Calculated properties

Task: estimate the PET-OMat-S (machine-learned potential) result for AgSbSe (Pnma, no. 62) (-0.8% uniaxial strain along [001]).
Answer: volume 30.1 Å³/atom

Task: estimate the r2SCAN+U+rVV10 result for CoMn5O12 (C2/m, no. 12) (at 600 K).
Answer: frequency below which heat is carried (50%) 162 cm-1 and frequency below which heat is carried (90%) 327 cm-1

Task: estimate the BEEF-vdW result for Ti2TaNi2Al5 (100) (P4/mbm, no. 127) (17.2 Å film) (remark: doubtful: it includes the strain energy of another functional's geometry).
Answer: surface energy 1.71 J/m2

Task: estimate the DFT (r2SCAN) result for Sc2CdGe2 (P4/mbm, no. 127).
Answer: volume 19.4 Å³/atom

Task: estimate the r2SCAN+rVV10 result for C4H4CuIN2S (P-1, no. 2).
Answer: shear modulus 8.1 GPa, Young's modulus 21.1 GPa, Poisson ratio 0.30, density 2.94 g/cm³, hydrostatic bulk modulus 15.5 GPa and universal anisotropy index 2.9

Q: What does DFT (r2SCAN) give for La2UO6 (Immm, no. 71)?
A: The electron density of states mass is 13 m_e, the effective density of conduction states at 300 K is 1.2e+21 per cm³, the distance to the next conduction band is 0.39 eV, the hole mass is 2.3 m_e, the hole density of states mass is 7.6 m_e and the effective density of valence states at 300 K is 5.2e+20 per cm³.

Q: What does DD-RSH-CAM give for the O vacancy in forsterite (magnesium orthosilicate) (Pnma, no. 62) (site 8d at 0.16 0.53 0.28) (remark: further charges may be stable)?
A: The transition level above valence band (+2/0) is 5.13 eV and the transition level below conduction band (+2/0) is 3.98 eV.

Task: estimate the DFT (r2SCAN) result for Ga7P6Sb (R3m, no. 160).
Answer: volume 21.4 Å³/atom

Q: What does r2SCAN+rVV10 give for BaLaPd2Sb2 (P-3m1, no. 164)?
A: The field gradient Vzz (Sb) is -15.1 ×10²¹ V/m², the field gradient's asymmetry (Sb) is 0.00, the quadrupole coupling size (Sb) is 198 MHz and the highest NQR line (Sb) is 59.3 MHz.

Q: What does hybrid DFT (HSE06) give for Cu2HgGeSe3S (Cm, no. 8)?
A: The computed band gap is 0.65 eV.

Task: estimate the DFT (r2SCAN) result for Ca2YPt7P3 (I-4m2, no. 119).
Answer: electrons per atom (filled shells, Y 4d) 2.2, band centre from the Fermi level (filled shells, Y 4d) -3.77 eV, electrons per atom (filled shells, Pt 5d) 8.9, band centre from the Fermi level (filled shells, Pt 5d) -3.81 eV, electrons per atom (filled shells, P 3p) 3.8 and band centre from the Fermi level (filled shells, P 3p) -4.94 eV

Q: What does DFT (LDA) give for Re2FeSn3 (Cmmm, no. 65)?
A: The volume is 18.9 Å³/atom.

Task: estimate the DFT (r2SCAN) result for ZnGaON (Pmc21).
Answer: highest polar longitudinal frequency 779 cm-1

Q: What does HSE06 + SOC give for hole-type charge carriers in ordered Ba0.25Sr0.75ZrO3 (Pm, no. 6)?
A: The Seebeck coefficient at 300 K (doping 1e+18 per cm³) is 753 μV/K, the Seebeck coefficient at 300 K (doping 1e+19 per cm³) is 554 μV/K, the Seebeck coefficient at 300 K (doping 1e+20 per cm³) is 359 μV/K and the Seebeck coefficient at 300 K (doping 1e+21 per cm³) is 179 μV/K.

Q: What does r2SCAN+rVV10 give for NaCl-type tin monosulfide?
A: The volume is 24.2 Å³/atom.
In the lab, it shows a volume of 24.39 Å³/atom (diffraction).

Q: What does PET-MAD-S 1.6 (machine-learned potential) give for Ta2Nb2CN (P3m1, no. 156) (-2% biaxial strain in the (0001) plane)?
A: The lowest optical phonon at the zone centre (negative if imaginary) is 51.05 cm⁻¹.